CuO₄Pt (I4₁md); HSE06; calculated E_g: 0.00 eV
Rb4IO6 (R-3c); HSE06; calculated E_g: 0.80 eV
Al₃Rh (Cmcm), on the lattice of AgAl3; r2SCAN+rVV10; calculated E_g: 0.00 eV
CaN₃Ti₂ (010) (Immm), 10.3 Å film; LDA; calculated E_g: 0.00 eV
Al₄As₂O₉ (Pbam); HSE06; calculated E_g: 5.23 eV
CaTiSiF2 (P3m1); HSE06; calculated E_g: 1.18 eV
BiGe₂Ir₃TaTiV (Cm); HSE06; calculated E_g: 1.48 eV
Cl₅CsPuRb₂ (Immm); HSE06; calculated E_g: 0.73 eV
In₂O₄W (P3̄m1); HSE06; calculated E_g: 2.74 eV
CoRe₂O₈·4H₂O (P1̄); HSE06; calculated E_g: 3.94 eV
AcScTe₄Tl₂ (P2/m); HSE06; calculated E_g: 0.80 eV
InIrNiZr (F4̄3m); HSE06; calculated E_g: 0.70 eV
Ga₂O₈V₃ (C2/c); HSE06; calculated E_g: 1.84 eV
ScHf2Rh (Immm); r2SCAN; calculated E_g: 0.00 eV
Fe₃Ni₂Pt (P3m1); PBEsol+DMFT; calculated E_g: 0.00 eV
IrNi₂Sc₈ (C2/m); r2SCAN; calculated E_g: 0.00 eV
GeLi₂PbS₄ (I4̄2m); HSE06; calculated E_g: 3.11 eV; vs experimental value: band gap 2.41 eV (tetragonal)
MnPb₂ (I4/mcm), on the lattice of MnSn2; PBEsol; calculated E_g: 0.00 eV
Cu2CdSiS4 (I-42m), (100) surface, 5.4 Å film; HSE06; calculated E_g: 1.97 eV; vs experimental value: bulk Cu2CdSiS4 (orthorhombic, Pmn21): band gap 2.45 eV
GaS₆Y₃ (Cmc2₁); HSE06; calculated E_g: 3.09 eV; vs experimental value: band gap 2.88 eV (powder, optical absorption edge)
Tl11Sr12AuBr24Cl12 (Imm2); r2SCAN+rVV10; calculated E_g: 3.77 eV
ZnSiO₃ (zinc metasilicate) (Ibam); HSE06; calculated E_g: 5.41 eV
Br₃CaIn (R3m); HSE06; calculated E_g: 4.50 eV
chalcopyrite silver gallium sulfide, on the r2SCAN structure; CAM-B3LYP; calculated E_g: 4.94 eV; vs experimental value: band gap 2.73 eV (direct)